First-principles data

formula  space group  system  theory  remark  result  experiment
Mn2Ir  Cmcm  -  r²SCAN  -  site magnetic moment (max.) 3.68 μ_B; magnetic polarization J 0.00 T; magnitude of the spin polarisation P at the Fermi energy 0.00 %; magnetic energy difference ΔE = E_other − EFM (lowest-energy other order) -331 meV per magnetic atom  -
C3H8S2  P21/c  -  r²SCAN + SOC  -  hole-band spin splitting 0.00 meV; k-linear spin-splitting coefficient of the valence band 0.00 eV Å; SOC-induced conduction-band spin splitting 0.00 meV; linear spin-splitting coefficient of the conduction band 0.00 eV Å  -
C21H21OP  R3  -  r²SCAN+rVV10  -  O 2p orbital occupancy per atom 5.0; centroid of the occupied O 2p PDOS (E_VBM = 0) -2.04 eV  -
TiIr2Ga  I4/mmm  uniaxial strain ∥ [001]: -2%  r²SCAN  -  lattice parameter a 4.105 Å; unit-cell parameter c 6.745 Å; crystal density 14.67 g/cm^3; average nearest-neighbor distance 2.656 Å; shortest Ti–neighbor distance in the first coordination shell 2.656 Å; distance from titanium to the furthest atom in its first coordination sphere 2.903 Å  -
InGaN2  I-42d  (001) surface, ending in half a plane of N over InGa, from the bulk band edges  HSE  -  surface ionization potential 6.5 eV  -
Cs4La3PaSe8  R-3m  -  r²SCAN+rVV10  -  electronic density of states N(EF) with SO coupling 0.44 per eV per atom  -
K2NiF4-type dicalcium silicate  -  -  TM  -  V/N 11 Å^3/atom  Ca2SiO4 (P21/c): volume 12.24 Å³/atom (diffraction)
ScVO3  Pnma  start: r²SCAN  DFT (r²SCAN)  -  starting DFT (r2SCAN) gap for G0W0 0.25 eV  -
V2WCo  P4/mmm  -  r²SCAN  -  crystal density 10.73 g/cm^3; energy relative to competing phases 78 meV per atom; cohesive energy 5.57 eV/atom; total DOS at the Fermi energy 0.88 per eV per atom  -
amorphous Hf64Ta36 oxide  -  -  r²SCAN  a learned potential made the glass  static relative permittivity 19.650  -
BaMgAl  I4/mmm  -  r²SCAN  -  DOS(EF) 0.59 per eV per atom  -
C30H24O4P2  P-1  -  r²SCAN+rVV10  -  E_above_hull 178 meV per atom; cohesive energy 5.26 eV/atom; crystal density 1.41 g/cm^3  -
Ca4LaO(BO3)3 (lanthanum calcium oxyborate)  Cm  -  B3LYP  -  V/N 13 Å^3/atom  volume 13.01 Å³/atom (diffraction)
monoclinic BaBiO3  C2/m  -  r²SCAN  -  stiffness matrix element C11 198 GPa; stiffness matrix element C12 67.7 GPa; stiffness matrix element C13 90.1 GPa; stiffness matrix element C22 193 GPa; stiffness matrix element C23 87.2 GPa; stiffness matrix element C33 192 GPa  -
CsRb4KBi2  P-6m2  -  r²SCAN+rVV10  -  ΔEf -0.5 eV/atom  -
SnSi6C3  R3m  -  r²SCAN+rVV10  -  lattice parameter a 3.142 Å; unit-cell parameter c 51.21 Å; crystal density 3.678 g/cm^3; average nearest-neighbor distance 2.016 Å  -
AgMnO2  C2/m  at a temperature of 600 K  r²SCAN+U  -  median MFP of heat-carrying phonons 20 nm; median speed of heat-carrying phonons 3.8 km/s; τ_median of heat-conducting phonons 5.2 ps  -
amorphous Ga39Zn39In22 oxide  -  -  r²SCAN+rVV10  a learned potential made the glass  mean Born effective charge (BEC) on gallium atoms 2.87 e; mean Born effective charge (BEC) on indium atoms 3.19 e; mean Born effective charge (BEC) on oxygen atoms -2.03 e; mean Born effective charge (BEC) on zinc atoms 2.11 e  -
AlPO4  I41/amd  -  HSE  -  computed band-gap energy 7.5 eV  AlPO4 (phase not stated): optical gap 8.1 eV
C6H12CaMnO12  C2/c  -  r²SCAN+U+rVV10  -  computed band-gap energy 3.2 eV  -
FeSi2  Cmce  B on Si's site, site 16g at 0.13 0.04 0.73, in the growth that favours it most  r²SCAN with HSE06 band edges  further charges may be stable  defect formation energy ΔHD,q (q = 0, EF = EV) 1.52 eV; defect formation energy ΔHD,q (q = -1, EF = EV) 1.81 eV  -
NiRuIr  Ama2  -  r²SCAN  -  imaginary part of the dielectric constant due to interband transitions at 0.5 eV 140; imaginary part of the dielectric constant due to interband transitions at 0.75 eV 94; imaginary part of the dielectric constant due to interband transitions at 1 eV 88; imaginary part of the dielectric constant due to interband transitions at 1.25 eV 71; imaginary part of the dielectric constant due to interband transitions at 1.5 eV 60; imaginary part of the dielectric constant due to interband transitions at 2 eV 41  -
Ba2PbUO6  Fm-3m  -  r²SCAN  -  Ba 5p orbital occupancy per atom 5.9; centroid of the occupied Ba 5p PDOS (E_VBM = 0) -13.25 eV; Pb 6s orbital occupancy per atom 1.8; centroid of the occupied Pb 6s PDOS (E_VBM = 0) -5.73 eV; Pb 6p orbital occupancy per atom 1.0; centroid of the occupied Pb 6p PDOS (E_VBM = 0) -4.09 eV  -
Ba3ThSe7  Imm2  -  AM05  -  ΔEf -1.6 eV/atom  -